First-principles data

Formula, Symmetry, Case, experiment, Functional, Remark, Result
lanthanum hafnate pyrochlore, -, -, -, PBEsol, -, bulk modulus 174 GPa
Ba2SrSnO, No. 74, -, -, r2SCAN+rVV10, -, calculated band gap with spin-orbit coupling 0.00 eV
C5H11Cl2N3, No. 4, -, -, HSE06, -, calculated band gap 5.7 eV
K2Mn2(P2O7)F2, No. 60, -, volume = 13.85 Å³/atom (diffraction), r2SCAN+U, -, volume 14 Å³/atom
largely disordered TlZr gate on a-ZrO2, -, -, -, r²SCAN, a learned potential made the glass, work function of the parted electrode 3.524 eV; unrelaxed work of separation 2.989 J/m²
VNi14Al, No. 123, -, -, r²SCAN, -, mean Bader basin volume (V) 9.1 Å³; mean Bader basin volume (Ni) 11.3 Å³; mean Bader basin volume (Al) 4.7 Å³
LaBiO3, No. 148, electron transport, -, r2SCAN+SOC, -, Seebeck coefficient at 300 K (doping 1e+18 per cm³) -503 μV/K; Seebeck coefficient at 300 K (doping 1e+19 per cm³) -307 μV/K; Seebeck coefficient at 300 K (doping 1e+20 per cm³) -134 μV/K; Seebeck coefficient at 300 K (doping 1e+21 per cm³) -70 μV/K
BeCd2STe2, No. 186, -, -, HSE06, -, calculated band gap 1.2 eV
ZrIrB4, No. 55, -, -, r²SCAN, -, resistivity times mean free path along worst axis 23.4 ×10⁻¹⁶ Ω m²
La2FeRh3As4, P-4m2, -, -, r²SCAN, -, mean Bader basin volume (La) 21.0 Å³; mean Bader basin volume (Fe) 13.6 Å³; mean Bader basin volume (Rh) 18.6 Å³; mean Bader basin volume (As) 18.8 Å³
Cu2SiSe3, No. 9, (021) surface plane, -, r2SCAN+rVV10, may be polar, surface energy 0.6 J/m2
Sr6AgMg, Fmmm, -, -, PBEsol, doubtful: it relaxed to a cell whose proportions differ from the given one's by over 8%, density of states within about 0.4 eV of the Fermi level 1.048 states/eV per atom